Computed values

[HSE06 hybrid DFT] Zn2Co5Fe(100) (space group I4/mmm), slab thickness = 3.9 Å (remark: doubtful: the cells may be in different spin or electronic states, so their differences needn't come from the stated change): density of states within about 0.2 eV of the Fermi level = 0.297 states/eV per atom, spin polarisation near the Fermi level = 15.95 %, largest spin moment on one atom = 3.323 μB
[r2SCAN+rVV10] Y(0001) on Al-ended V2AlC(0001) (211 MAX structure) (remark: this method failed its lab check): work of separation = 2.75 J/m², work of adhesion (at most twice the metal's surface energy) = 2.42 J/m², contact angle = 0 degrees
[r2SCAN+U+rVV10] Fe2NaCsBr8 (space group P-1): mean Bader basin volume (Cs) = 40.1 Å³, mean Bader basin volume (Na) = 9.6 Å³, mean Bader basin volume (Fe) = 12.4 Å³, mean Bader basin volume (Br) = 40.6 Å³
[r2SCAN meta-GGA] GaAgAu2 (space group Pmmn): density = 13.82 g/cm³, energy above competing phases = 74 meV/atom, cohesive energy = 3.21 eV/atom, states at Fermi level = 0.29 per eV per atom
[r2SCAN+rVV10] Sr2SiTe2S2 (space group P21/m): shear modulus = 20.7 GPa, Young's modulus = 52.3 GPa, Poisson ratio = 0.26, density = 4.39 g/cm³, hydrostatic bulk modulus = 36.7 GPa, universal anisotropy index = 0.65
[HSE06 + spin-orbit coupling] GaAs/In0.125Al0.5625Ga0.3125As0.75P0.25, strained to GaAs (001): electron barrier from the first layer into the second = 0.255 eV, hole barrier from the first layer into the second = 0.386 eV, calculated first layer's gap = 1.304 eV, calculated second layer's gap = 1.946 eV
[PET-OMat-S (machine-learned potential)] Co5Lu (space group P6/mmm): elastic constant C44 = 51.13 GPa, Poisson's ratio (Hill average) = 0.313, longitudinal speed of sound in a polycrystal = 4.564 km/s, transverse speed of sound in a polycrystal = 2.382 km/s, elastic Debye temperature = 334.4 K
[r2SCAN meta-GGA] Ca9Ge3N2 (space group P-3m1), (10-10) surface, ending in half a plane of CaGe over 2 Ca: work function = 3.1 eV
[r2SCAN+rVV10] glassy 77SiO2-23CaO (mol%) (remark: a learned potential made the glass): electronic dielectric constant = 2.38, static dielectric constant = 5.65
[r2SCAN+rVV10] HgTl3Na3Br8 (space group R-3m): mean Bader basin volume (Na) = 9.6 Å³, mean Bader basin volume (Tl) = 32.5 Å³, mean Bader basin volume (Hg) = 21.4 Å³, mean Bader basin volume (Br) = 39.2 Å³
[DFT (PBEsol)] Zn2Mg2Se3Te (space group Cm): lowest optical phonon at the zone centre (negative if imaginary) = -29.78 cm⁻¹
[r2SCAN meta-GGA] glassy Si40N40O20, Ni_Si, site-averaged, EF at VBM, μ from fcc Ni and elemental Si (remark: the same calculation in HSE06 failed its lab check in oxides; a learned potential made the glass): formation energy (charge +1) = 6.03 eV, formation energy (charge 0) = 5.89 eV, formation energy (charge -1) = 6.67 eV, formation energy (charge -2) = 8.60 eV
[DFT-LDA] Li3NaBr4 (space group Pm-3m): mean electron mass = 0.32 m_e
[r2SCAN+rVV10 with HSE06 band edges] Ba2SnO4(001) on a BAs(100) substrate: valence offset (film less substrate) = -3.80 eV, conduction offset (film less substrate) = -1.14 eV
[r2SCAN+rVV10] Pnma Cr3C(010) on P63/mmc AgCoO2(0001) (remark: this method failed a lab check: work of separation): work of separation = 3.24 J/m²
[HSE06 + spin-orbit coupling] Ta2La2CaN6 (space group I4/mmm): undoped Seebeck coefficient (600 K) = -379 μV/K, undoped Seebeck coefficient (900 K) = -249 μV/K
[HSE06 hybrid DFT] La5Nb2O12 (space group C2/m), +0.75% uniaxial strain along [100]: calculated band gap = 0.0 eV
[DFT (PBEsol)] TiNa2Cs2Te4 (space group C222) (remark: doubtful): mean electronic relative permittivity = 4.736, long-wavelength refractive index (mean over directions) = 2.176
[r2SCAN+rVV10 shifted to the HSE06 gap] C14H17NO3 (space group P-1): onset of direct absorption at 1 per μm = 3.41 eV, calculated onset above band gap = 0.14 eV, onset of direct absorption at 10 per μm = 3.42 eV, direct absorption at 589 nm = 0.00 per μm, efficiency of an ideal solar cell 0.5 μm thick by direct absorption = 1.6 %
[r2SCAN+rVV10] C8H8I2 (space group P21/c): volume = 13 Å³/atom; vs experimental value: volume = 12.92 Å³/atom (89 K, diffraction)
[r2SCAN meta-GGA] Mg2RhAu5 (space group Pbam): electrons per atom (filled shells, Rh 4d) = 8.8, band centre from the Fermi level (filled shells, Rh 4d) = -1.82 eV, electrons per atom (filled shells, Au 5d) = 9.7, band centre from the Fermi level (filled shells, Au 5d) = -4.93 eV
[r2SCAN meta-GGA] AgLiK2F6 (space group Fm-3m): Curie Weiss temperature = -74 K
[r2SCAN+rVV10] C12H8Ag3N3O7 (space group P-1): mean electron mass = 4.20 m_e
[r2SCAN meta-GGA] SnTa2C (space group P63/mmc): energy of formation = -0.4 eV/atom